Computed values

| crystal | symmetry | theory | remark | Pugh ratio (K/G) | longitudinal acoustic velocity [km/s] | speed of sound (transverse waves) [km/s] | mean sound speed [km/s] | Debye temperature [K] | minimum phonon thermal conductivity [W/m·K] | lab value |
|---|---|---|---|---|---|---|---|---|---|---|
| La2Mg4PdCu | Amm2 | DFT (r2SCAN) | metallic, and in good metals electrons carry most of the heat | 1.97 | 4.29 | 2.36 | 2.63 | 273 | 0.61 | - |
| Sr₃Rh₄Zn₂ | C2/m | DFT (r2SCAN) | metallic, and in good metals electrons carry most of the heat | 2.59 | 4.10 | 2.07 | 2.32 | 246 | 0.58 | - |
| Ba₂IrSbN | P4/mmm | r2SCAN+rVV10 | metallic, and in good metals electrons carry most of the heat | 1.88 | 3.96 | 2.21 | 2.46 | 243 | 0.51 | - |
| ErMoO4F | P21/c | DFT (r2SCAN) | - | 2.24 | 5.08 | 2.69 | 3.00 | 375 | 1.0 | - |
| MgHf2Pt9 | P4/mmm | DFT (r2SCAN) | metallic, and in good metals electrons carry most of the heat | 2.27 | 4.44 | 2.34 | 2.62 | 311 | 0.81 | - |
| YCoNiGe₂ | I-4m2 | DFT (r2SCAN) | metallic, and in good metals electrons carry most of the heat | 1.75 | 5.51 | 3.14 | 3.49 | 413 | 1.0 | - |
| C12H19NNiSi | P-1 | r2SCAN+rVV10 | - | 1.89 | 3.63 | 2.02 | 2.25 | 321 | 0.98 | - |
| ordered Mg₀.₅Cd₀.₅Te | Pmc2₁ | r2SCAN+rVV10 | - | 3.14 | 3.46 | 1.64 | 1.84 | 169 | 0.36 | - |
| C₂₀H₂₄Cl₂N₈Ru | I4 | r2SCAN+rVV10 | - | 3.21 | 3.15 | 1.48 | 1.66 | 230 | 0.74 | - |
| Ba₄In₆O₁₃ | Iba2 | DFT (r2SCAN) | - | 2.26 | 5.24 | 2.76 | 3.09 | 367 | 0.95 | - |
| ScNb₂C₃ | Pnma | DFT (r2SCAN) | metallic, and in good metals electrons carry most of the heat | 1.32 | 9.12 | 5.60 | 6.18 | 815 | 2.2 | - |
| Co₂FeF₈ | Fmm2 | r2SCAN+U | - | 3.02 | 6.17 | 2.96 | 3.32 | 446 | 1.4 | - |
| LaCrS₃ | Pnma | DFT (r2SCAN) | - | 1.74 | 5.74 | 3.27 | 3.64 | 400 | 0.93 | - |
| KNaGeO3 | Pna21 | DFT (r2SCAN) | - | 1.88 | 4.98 | 2.78 | 3.09 | 377 | 0.98 | - |
| Sr₃MoN₄ | C2/c | DFT (r2SCAN) | - | 2.46 | 4.99 | 2.56 | 2.87 | 321 | 0.80 | - |
| Y6GeS5 | C2/m | DFT (r2SCAN) | metallic, and in good metals electrons carry most of the heat | 1.63 | 5.86 | 3.41 | 3.78 | 402 | 0.90 | - |
| AgZn₅Al₆ | Cmmm | DFT (r2SCAN) | metallic, and in good metals electrons carry most of the heat | 3.18 | 4.91 | 2.31 | 2.60 | 310 | 0.85 | - |
| Sc4CoPdCu2 | R-3m | DFT (r2SCAN) | metallic, and in good metals electrons carry most of the heat | 2.36 | 5.20 | 2.71 | 3.03 | 351 | 0.90 | - |
| ordered AuGa₀.₅Al₁.₅ | P-4m2 | DFT (r2SCAN) | metallic, and in good metals electrons carry most of the heat | 3.07 | 4.45 | 2.12 | 2.39 | 270 | 0.70 | - |
| GdAl | Cmcm | DFT (r2SCAN) | metallic, and in good metals electrons carry most of the heat | 1.47 | 4.36 | 2.61 | 2.88 | 298 | 0.64 | - |
| Na₂UTe₂O₁₀ | C2/m | DFT (r2SCAN) | - | 1.63 | 4.24 | 2.46 | 2.73 | 338 | 0.88 | - |
| Ca2PtIrO6 | C2/m | DFT (r2SCAN) | - | 2.37 | 5.76 | 2.99 | 3.35 | 444 | 1.3 | CaIr0.5Pt0.5O3 (alloy, Cmcm): Debye temperature = 385 K (calorimetric, Cp/T against T^2 below 14 K) |
| BaRuSn3 | I4mm | DFT (r2SCAN) | metallic, and in good metals electrons carry most of the heat | 3.40 | 3.54 | 1.63 | 1.84 | 182 | 0.42 | - |
| Y₃Rh₅B₂ | P4/mbm | DFT (r2SCAN) | metallic, and in good metals electrons carry most of the heat | 2.23 | 5.38 | 2.85 | 3.19 | 380 | 0.99 | - |